Calculated properties

Experiment gives SrF2 (Fm-3m) a = 5.8 Å. According to rVV10, cubic strontium difluoride has a lattice parameter a of 5.825 angstrom.

According to vdW-DF3-opt2, Zn₃Ti₂Hf (space group P4/mmm) has a lowest zone-center optical phonon frequency (negative if imaginary) of 94.66 cm^-1.

According to r2SCAN+SOC, the neutral Sn_{Ti} defect in SnTiScN (space group P-3m1) (periodic cell with 32 atoms) has a N(E) within ~0.4 eV of EF of 0.441 states/eV per atom.

According to r2SCAN, La3Zn2Ge2 (space group Immm) has an E_f of -0.76 eV atom⁻¹.

At the r2SCAN+D3(BJ) level, C₉H₃BCl₄F₂N₂ (space group P-1) (3 GPa) shows a directional harmonic mean hole mass ⟨1/mh*⟩⁻¹ of 1.946 m_e.

At the r2SCAN level, a (301) slab of pentaniobium trisilicide (space group I4/mcm) shows a surface energy σ of 2.52 J/m2.

According to r2SCAN, VMnCoGa (space group F-43m) has an atomic volume of 12.3 Å³/atom.

According to r2SCAN, ZnTeO₄ (space group P2/c) has an atomic volume of 11.1 Å³/atom.

According to r2SCAN, HgLaRb₂F₈ (space group P-1) has a mean net atomic charge of Rb from Bader analysis of 0.91 e, a mean net atomic charge of La from Bader analysis of 2.37 e, a mean net atomic charge of Hg from Bader analysis of 1.62 e and a mean net atomic charge of F from Bader analysis of -0.73 e.

According to r2SCAN+rVV10, against HSE06's band edges, the P_{S} defect in Ag₂S₃ (space group Fdd2) has an ionisation energy of the defect's deepest level with respect to the closer band edge of 0.43 eV, an EC − ED of 1.55 eV, an acceptor ionisation energy (EA − EV) of 0.43 eV, a classical carrier capture barrier ΔEb of 1.68 eV and an acceptor-related emission peak energy of 1.10 eV.

At the r2SCAN with HSE06 band edges level, the Hᵢ defect in zinc(II) sulfate (space group Pnma) (remark: By its imaginary polar vibration the perfect crystal would distort at 0 K, and these numbers are for the undistorted form) shows a no. of unpaired electrons for defect charge +1 of 0.00, a no. of unpaired electrons for defect charge 0 of 1 and a no. of unpaired electrons for defect charge -1 of 0.00.

At the r2SCAN+rVV10 level, selenious anhydride (space group P2₁2₁2₁) (at T = 300 K) shows a median vg of heat-carrying phonons along the κ_max direction of 2.3 km/s and a κ-weighted median phonon lifetime for transport along the most conductive direction of 4.1 ps.

At the HSE06 + spin-orbit coupling level, electrons in Ag5ScF8 (space group C2) shows a S at carrier concentration 1e+18 cm⁻³ and T = 600 K of -504 μV K⁻¹, a S at carrier concentration 1e+19 cm⁻³ and T = 600 K of -308 μV K⁻¹ and a S at carrier concentration 1e+20 cm⁻³ and T = 600 K of -131 μV K⁻¹.

At the r2SCAN with HSE06 band edges level, C on Bi's site in ZrCoBi (space group F-43m) (in the growth that favours it most) shows an energy of formation for net charge +3 with the electron chemical potential at the VBM of 3.94 eV, an energy of formation for net charge +2 with the electron chemical potential at the VBM of 4.41 eV, an energy of formation for net charge 0 with the electron chemical potential at the VBM of 5.32 eV and an energy of formation for net charge -1 with the electron chemical potential at the VBM of 5.94 eV.

At the r2SCAN level, potassium aurate(III) (space group Pmmm) (at T = 300 K) shows a lattice thermal conductivity κL in the a direction of 28 W/(m·K), a κL along b of 2.1 W/(m·K) and a lattice thermal conductivity κl in the c direction of 2.5 W/(m·K).

At the r2SCAN level, GaNi (space group P2₁3) shows a G of 70 GPa and a tensile modulus of 185 GPa.

At the HSE06 level, Mo₂Ti (space group Fd-3m) shows a B0 of 219 GPa.

At the r2SCAN level, Sr3Ag2Au (space group Cmmm) shows a spectral reflectance R(λ) at 450 nm of 51 %, a spectral reflectance R(λ) at 550 nm of 41 %, a spectral reflectance R(λ) at 633 nm of 40 % and a spectral reflectance R(λ) at 650 nm of 40 %.

According to PET-MAD-S 1.6 (machine-learned potential), CuLu₅Se₆S₂ (space group R3m) has an elastic stiffness constant C44 of 11.08 GPa, a Poisson's ratio (Hill) of 0.376, a polycrystalline longitudinal sound velocity of 3.484 km/s, an aggregate shear-wave velocity VS of 1.552 km/s and a Debye temperature from elastic constants of 176.8 K.

At the r2SCAN level, Pd₈Cr (space group I4/mmm) shows an atomic volume of 14.8 Å³/atom.

At the r2SCAN level, RuNb₃ (space group Cmcm) shows an ε2 at 0.5 eV excluding the intraband (Drude) term of 74, an ε2 at 0.75 eV excluding the intraband (Drude) term of 70, an ε2 at 1 eV excluding the intraband (Drude) term of 59, an ε2 at 1.25 eV excluding the intraband (Drude) term of 55, an ε2 at 1.5 eV excluding the intraband (Drude) term of 50 and an ε2 at 2 eV excluding the intraband (Drude) term of 37.

According to r2SCAN, Ge3Si13 (space group P1) has a mh at 22° to the (100) plane normal of 0.30 m_e, a hole effective mass along a direction 8° from [111] of 0.32 m_e and a hole effective mass along a direction 13° from [1−11] of 0.34 m_e.

According to r2SCAN+rVV10, AlInBa₂Te₅ (space group Cmc2₁) (at T = 300 K) has a lattice thermal conductivity along the a axis within a single 100 nm grain of 1.1 W/(m·K), a lattice thermal conductivity κL of an individual 100 nm crystallite along the b axis of 0.33 W/(m·K) and a κL ∥ c (within one 100 nm grain) of 0.47 W/(m·K).

According to SCAN, γ-titanium monoaluminide (space group P4/mmm) (+3.6% shear, axes [001] and [110]) has a N(E) within ~0.2 eV of EF of 0.782 states/eV per atom, a ⟨vF⟩ of 4.090 10⁵ m/s, a strain energy of 8.406 meV per atom and a shear stress of 4.597 GPa.